Ag₂MgSiS₃Se (Cm, #8) was studied in MACE-MPA-0 (machine-learned potential) (remark: without LO-TO splitting), where its highest phonon wavenumber at q = 0 (without LO–TO splitting) equals 456 cm-1.

SrRhOsO₆ (P312, #149) was studied in DFT (r2SCAN), where its electron effective mass in the ab plane equals 1.3 mₑ and its electron effective mass along c equals 25 mₑ.

Within DFT (r2SCAN), CdGa₄P₄S (R3m, #160) is found to have a slope of ω(P) for the highest-energy phonon of 5.2 cm-1/GPa, a Grueneisen coefficient of the highest-lying vibrational mode of 1.10, a γ_min for phonon modes with ω ≥ 50 cm-1 of -0.7 and a volumetric elastic modulus of 81 GPa.

Within DFT (r2SCAN), La5TaN6 (C2/m) is found to have an ε2^inter(0.5 eV) of 16, an ε2^inter(0.75 eV) of 10, an ε2^inter(1 eV) of 5.0, an ε2^inter(1.25 eV) of 3.6, an ε2^inter(1.5 eV) of 2.3 and an ε2^inter(2 eV) of 3.0.

Within PET-MAD-S 1.6+D3(BJ) (machine-learned potential), GeAsSe (Pnna, #52) (+1.5% uniaxial strain along [100]) is found to have a volume per atom of 26 Å³ per atom. Experiment gives unstrained GeAsSe (Pnna) a volume of 24.94 Å³/atom (diffraction).

CaLa₅Sb₆ (C2/m, #12) was studied in r2SCAN+rVV10, where its enthalpy of formation equals -1.4 eV per atom.

ScTi5N4 (C2/m) was studied in DFT (r2SCAN), where its modulus of elasticity in shear equals 133 GPa, its modulus of elasticity in tension equals 329 GPa, its Poisson's ratio equals 0.23, its density equals 4.85 g/cc, its bulk modulus equals 205 GPa and its universal anisotropy index (5G_V/GR + KV/KR − 6) equals 0.19.

Within r2SCAN+rVV10, Li₂B₂O₄(OH)₄ (P2₁/c, #14) is found to have a root-mean-square displacement of lithium atoms along a at 298 K of 0.142 Å, a square root of the b-axis mean-square displacement of Li at 298 K of 0.115 Å, an rms vibrational amplitude of lithium in the c direction at 298 K of 0.110 Å, a root-mean-square displacement of hydrogen atoms along a at 298 K of 0.140 Å, a square root of the b-axis mean-square displacement of H at 298 K of 0.161 Å and an rms vibrational amplitude of hydrogen in the c direction at 298 K of 0.173 Å.